Simulation summary

Within HSE06, the Ag2GeSTe2(110) surface in #36 (GeTeS-terminated, with Ag beneath, from the bulk band edges) is found to have a surface electron affinity of 4.79 eV.
Within HSE06, Ba3O9U2V in #164 is found to have a computed band gap of 1.67 eV.
HfMgPtZn in #131 was studied in HSE06 (remark: without LO-TO splitting), where its top optical phonon equals 279 cm⁻¹.
Within r²SCAN, NOSb in #24 (uniaxial strain ε = -1.5% along [001]) is found to have a mean electron mass of 0.45 electron masses.
Within r²SCAN+D3, AgCN in #160 is found to have a strongest Raman line above 50 cm⁻¹ of 2217 cm⁻¹, a scattering efficiency of the strongest Raman line above 50 cm⁻¹ of 829.2 10⁻⁹ per cm and steradian, a scattering efficiency of all the Raman lines above 50 cm⁻¹, longitudinal ones aside of 1089.2 10⁻⁹ per cm and steradian, a share of the strongest Raman line in the spectrum's area of 76 % and a highest vibration at Γ, without the longitudinal shift of 2217 cm⁻¹. Experiment gives it a highest zone-centre phonon of 2164 cm⁻¹ (powder, infrared spectroscopy).
Within r²SCAN, YMgPt4 in F-43m is found to have a wavelength (dip in reflectance) of 600 nm and a reflectance (dip in reflectance) of 52 %.
BaIn6Pb2 in #123 was studied in r²SCAN, where its volume equals 30.4 Å³ per atom.
Within r²SCAN+rVV10, La4AsTe3 in Cmmm is found to have a field gradient Vzz (As) of 0.57 ×10²¹ V/m², a field gradient's asymmetry (As) of 0.79, a quadrupole coupling size (As) of 4.27 MHz and a highest NQR line (As) of 2.34 MHz.
Within PET-OMAD-S (machine-learned potential), Mg4Se5Zn in #160 is found to have a shear modulus (Hill average) of 14.12 GPa, a Young's modulus (Hill average) of 38.64 GPa, an elastic constant C11 of 72.40 GPa, an elastic constant C12 of 38.91 GPa, an elastic constant C13 of 34.18 GPa and an elastic constant C33 of 79.58 GPa.
CaZnOSe in P63mc was studied in r²SCAN, where its hole mass (in the ab plane) equals 0.61 m_e and its hole mass (along c) equals 3.5 m_e.
the AgCuTe3Ti(20-1) surface in #12 (Te-terminated, with Te and TiTe beneath) was studied in r²SCAN+rVV10, where its surface energy equals 0.26 J/m².
Within r²SCAN, HfInTiZn in #99 is found to have a magnetisation of 0.20 T and a spin polarisation at Fermi level of -23 %.
Cs2NiS4Ta in #70 was studied in r²SCAN+rVV10, where its sizes of spin moments (with spin-orbit coupling, Ni) equals 0.79 μB.
Within GW (G0W0 from r²SCAN), alpha-PbO in P4/nmm is found to have a computed least direct gap of 3.33 eV, a quasiparticle weight at valence top of 0.77, a quasiparticle weight at conduction bottom of 0.82, a computed band gap with spin-orbit coupling of 2.18 eV and a computed least direct gap with spin-orbit coupling of 3.34 eV. Measurements on it find a smallest direct gap of 2.84 eV (300 K, optical absorption) and a band gap of 1.92 eV (α-PbO litharge, tetragonal).
Within r²SCAN+U, O7V3Zn in #2 (absolute temperature 300 K) is found to have a frequency below which heat is carried (50%) of 52 cm-1 and a frequency below which heat is carried (90%) of 220 cm-1.
Within PBEsol+DMFT, LaMnNSi in #129 (uniaxial strain ε = -3.6% along [001]) is found to have a largest lasting moment of a d shell in the paramagnet of 1.442 μB, a largest instantaneous moment of a d shell of 2.338 μB and a mass enhancement of the quasiparticles of 3.677.
CoCuHf2Sn2 in #156 was studied in r²SCAN, where its interband ε2 (3 eV) equals 16 and its interband ε2 (5 eV) equals 11.
ScPd2In2 in P-3m1 was studied in revTPSS, where its energy of formation equals -0.66 eV per atom.
RhTe6Br3 in R-3c was studied in r²SCAN+rVV10 and r²SCAN, where its strongest infrared line equals 77 cm-1, its strongest infrared line's intensity equals 699 km/mol, its total infrared intensity equals 1796 km/mol and its highest polar longitudinal frequency equals 207 cm-1.
amorphous As32Se68 was studied in r²SCAN+rVV10 (remark: a learned potential made the glass; this method failed its lab check; its conductivities tend to be low), where its Allen-Feldman thermal conductivity (600 K) equals 0.151 W/(m K).
Within PBEsol, O6PdV2 in #2 (lattice fixed to that of CuV2O6) is found to have a lowest optical phonon at the zone centre (negative if imaginary) of 101.6 cm⁻¹.
Within MACE-MPA-0 (machine-learned potential), a neutral P interstitial in BaGaP2O8 in C2/m (36-atom cell, from the pure elements) is found to have a defect formation energy of -3.41 eV.
Ba2Ca3Pd2 in #12 was studied in r²SCAN, where its quadrupole coupling size (Pd) equals 73.4 MHz and its highest NQR line (Pd) equals 19.8 MHz.
Within HSE06+SOC, p-type carriers in P3Tc2 in #12 is found to have a Seebeck coefficient at 900 K (doping 1e+18 per cm³) of 5 μV/K, a Seebeck coefficient at 900 K (doping 1e+19 per cm³) of 5 μV/K, a Seebeck coefficient at 900 K (doping 1e+20 per cm³) of 5 μV/K and a Seebeck coefficient at 900 K (doping 1e+21 per cm³) of 6 μV/K.